Computed values

## TaPtZn in P-62m
r2SCAN meta-GGA results
DOS at the Fermi level: 0.45 per eV per atom

## Ca2Ag6P5 in I4/mmm
r2SCAN meta-GGA results
EFG tensor eigenvalue Vzz for Ca: -0.09 ×10²¹ V/m²
electric field gradient asymmetry η at the calcium nucleus: 0.00
Ca quadrupolar coupling constant CQ (absolute value): 0.086 MHz
highest Ca NQR frequency: 0.019 MHz

## Pd4SnSb3 in Imm2
r2SCAN meta-GGA results
lightness in the CIE L*a*b* color space: 86
colour parameter a*: -1
colour coordinate b*: 12
C* (CIELAB color): 12

## MgTa2O6 in P42/mnm, -1.5% biaxial strain in the (001) plane
HSE06+BSE results
binding energy of the first direct exciton: 0.467 eV
BSE refractive index at 589 nm: 2.321
observed: unstrained MgTa2O6 (P42/mnm): refractive index 2.18 (along c, direct focusing in a polarizing microscope)

## Zr4Au2In5 in P2/m
r2SCAN meta-GGA results
K0: 104 GPa

## Cs2Pt3Se4 in Fmmm
r2SCAN+rVV10 and r2SCAN results
Raman shift of the strongest line: 239 cm-1
percent area of the most intense Raman band: 30
scattering efficiency of the strongest Raman line: 1100 ×10⁻⁹ per cm per sr
Raman scattering efficiency integrated over the whole spectrum: 3800 ×10⁻⁹ per cm per sr
average electronic dielectric constant: 6.56

## LiAgHfCl6 in P-31c
r2SCAN meta-GGA results
conduction-band effective mass: 1.30 mₑ

## Ca3Ni2Sn3 in Cmcm
r2SCAN meta-GGA results
D(EF) with spin-orbit interaction: 0.68 per eV per atom

## RbPbRhF6 in Imma
r2SCAN meta-GGA results
per-atom electron population of the occupied Rh(4d) states: 7.1
barycentre of the filled part of the Rh 4d band referenced to the valence band edge Ev: -2.13 eV
per-atom electron population of the occupied F(2p) states: 5.6
barycentre of the filled part of the F 2p band referenced to the valence band edge Ev: -4.17 eV

## Sc3MoMn8 in P1
r2SCAN meta-GGA results
EFG tensor eigenvalue Vzz for Mo: 2.22 ×10²¹ V/m²
electric field gradient asymmetry η at the molybdenum nucleus: 0.91
Mo quadrupolar coupling constant CQ (absolute value): 1.18 MHz
highest Mo NQR frequency: 0.317 MHz

## MgCu2SnSeTe3 in Cm
r2SCAN meta-GGA results
average distance from the Sn site to its 4 nearest neighbors: 2.748 Å

## HI3O8 in P21/c
r2SCAN+rVV10 results
hydrostatic pressure coefficient of the energy gap: -47.7 meV/GPa
computed hydrostatic deformation potential of the gap (dE_g/dlnV): 1.53 eV
computed slope of the minimum direct gap vs. ln(V/V0): 1.31 eV
bulk modulus (K): 32.0 GPa